[DFT-PBEsol] Ni3In2 (space group P-3m1): calculated energy band gap = 0.00 eV
[revPBE] RhAs3 (space group Im-3): calculated energy band gap = 0.00 eV
[DFT (LDA)] NiPSe3 (space group C2/m, monoclinic), (001) biaxial strain, ε = +1.2% (remark: not the ground state): calculated energy band gap = 0.00 eV; vs measured: unstrained NiPSe3 (C2/m): optical gap 1.2 eV
[DFT-HSE06] Rb4As2S5 (space group Cm): calculated energy band gap = 3.01 eV
[DFT-HSE06] KZn4(BO3)3 (space group P2/c): calculated energy band gap = 4.68 eV
[DFT-HSE06] Nb2CoRh5 (space group I4/mmm, tetragonal): calculated energy band gap = 0.00 eV
[r2SCANh] CdZnAs4 (space group F222, orthorhombic): calculated energy band gap = 1.18 eV
[DFT-HSE06] SrGaAsO (space group P63mc, hexagonal): calculated energy band gap = 2.15 eV
[r2SCAN+D4] Al6P3AsSb2 (space group P3m1, trigonal), same cell size and shape as Ga6P3AsSb2: calculated energy band gap = 0.47 eV
[DFT-r2SCAN] Sr2LaRuO6 (space group P21/c, monoclinic): calculated energy band gap = 1.28 eV
[DFT-PBEsol] Ta2NiAl3 (space group R-3m, rhombohedral): calculated energy band gap = 0.00 eV
[DFT-HSE06] Ag3Ga2 (space group C2/m, monoclinic): calculated energy band gap = 0.00 eV
[DFT-HSE06] Fr4K2BiSb (space group P-6m2): calculated energy band gap = 0.31 eV
[r2SCAN0] K2Si4O9 (space group P63/m): calculated energy band gap = 7.91 eV
[GFN1-xTB (tight binding)] GeSiC2 (space group P-6m2, hexagonal), pressurized to 4.5 GPa: calculated energy band gap = 2.01 eV
[DFT-HSE06] V5S8 (space group P-1, triclinic): calculated energy band gap = 0.29 eV
[HSE06+D3] BaBiO2I (space group Cmcm, orthorhombic): calculated energy band gap = 3.95 eV
[DFT-r2SCAN] RbSrCO3F (space group P-6m2, hexagonal), (10-10) biaxial strain, ε = -1%: calculated energy band gap = 4.81 eV
[DFT-HSE06] CuSnF6 (space group C2/c, monoclinic): calculated energy band gap = 4.41 eV
[DFT-HSE06] Cs2Rb2IrO4 (space group C2/m, monoclinic): calculated energy band gap = 2.21 eV
[DFT-HSE06] rock-salt KBr (space group Fm-3m): calculated energy band gap = 5.68 eV; vs measured: band gap 7.3 eV (threshold of recombination-luminescence excitation)
[DFT-HSE06] NaNbCl6 (space group P21/c, monoclinic): calculated energy band gap = 3.39 eV
[PBEsol+D3] BaCaZnIn (space group F-43m): calculated energy band gap = 0.00 eV
[vdW-DF3-opt1] BePbZn2S4 (space group I-42m, tetragonal): calculated energy band gap = 1.00 eV
[DFT-HSE06] KLi3Cu4F12 (space group C2/m): calculated energy band gap = 4.47 eV
[rVV10] CdSb2S4 (space group C2/m, monoclinic): calculated energy band gap = 1.07 eV
[DFT-HSE06] K2Cr4O13 (space group Pc, monoclinic): calculated energy band gap = 3.34 eV
[G0W0 with spin-orbit coupling] Hg5CdZn2S8 (space group P-42m, tetragonal): calculated energy band gap = 1.14 eV
[DFT-HSE06] MnTiBr6 (space group R-3, rhombohedral): calculated energy band gap = 2.11 eV
[DD-r2SCANH] K2HfCl2Br4 (space group C2/m, monoclinic): calculated energy band gap = 6.01 eV
[DFT-r2SCAN] Fe2Ni9Au (space group P4/mmm, tetragonal): calculated energy band gap = 0.00 eV
[DFT-HSE06] Rb2Li2SnO4 (space group C2/m, monoclinic): calculated energy band gap = 4.29 eV